Calculated properties

Calculations on Ba2CuSe3 (Immm) with r2SCAN+D4 yield a density of states within about 0.2 eV of the Fermi level of 0.122 states/eV per atom.
With r2SCAN+rVV10 with HSE06 band edges, we obtain for substitutional iron on the magnesium site in Mg₂HgZnSe₄ (I4̄2m, tetragonal) a zero phonon line (electron capture at charge +1) of 1.07 eV, a relaxation energy (electron capture at charge +1) of 0.26 eV, a mean phonon energy (electron capture at charge +1) of 24 meV, a lower bound on the Huang Rhys factor (electron capture at charge +1) of 10.9, a classical barrier to nonradiative capture (electron capture at charge +1) of 0.62 eV and an emission peak if radiative (electron capture at charge +1) of 0.81 eV.
Experiment gives TiOsP (P-62m) a band gap of 0 eV (C22 (Fe2P type), a metal, no gap). With r2SCAN meta-GGA, we obtain for TiOsP (P6̄2m, hexagonal) a calculated band gap with spin-orbit coupling of 0.00 eV.
With r2SCAN meta-GGA, we obtain for V5Ru2Ir (I4/mmm) an interband ε2 (0.5 eV) of 78, an interband ε2 (0.75 eV) of 46, an interband ε2 (1 eV) of 36, an interband ε2 (1.25 eV) of 35, an interband ε2 (1.5 eV) of 45 and an interband ε2 (2 eV) of 36.
With r2SCAN meta-GGA, we obtain for Hf–Ta–O glass (30.3 at.% Hf, 2.6 at.% Ta and 67.1 at.% O) (remark: a learned potential made the glass) a static dielectric constant of 21.042.
Calculations on lithium hexafluorotantalate (R3̄, rhombohedral) with r2SCAN meta-GGA yield a volume of 13.3 Å³/atom.
Calculations on LiCrV(PO₄)₂(OH)₂ (P1, triclinic) with r2SCAN+U yield an other spins edge below the valence band top of 1.00 eV and an other spins edge above the conduction band bottom of 0.84 eV.
Calculations on a neutral sulfur vacancy in beta-V₃S (μ_S at the S-rich limit) with r2SCAN meta-GGA yield a unrelaxed formation energy of 4.15 eV and a change of net moment of 0.0 μB.
With HSE06 hybrid DFT, we obtain for YNb₃O₆ (P6̄2m, hexagonal) a calculated band gap of 1.92 eV.
Measurements on Li2GeO3 (Cmc21) find an optical gap of 6.0 eV. Calculations on lithium metagermanate (Cmc2₁, orthorhombic) with rVV10 yield a calculated least direct gap of 3.38 eV.
Calculations on electrons in germanium(II) fluoride (P2₁2₁2₁, orthorhombic) with HSE06+SOC yield a Seebeck coefficient at 600 K (doping 1e+18 per cm³) of -662 μV/K, a Seebeck coefficient at 600 K (doping 1e+19 per cm³) of -464 μV/K, a Seebeck coefficient at 600 K (doping 1e+20 per cm³) of -274 μV/K and a Seebeck coefficient at 600 K (doping 1e+21 per cm³) of -130 μV/K.
With DD-r2SCANH with spin-orbit coupling, we obtain for Th2Pa2O9 (P-3m1) a calculated band gap of 4.99 eV.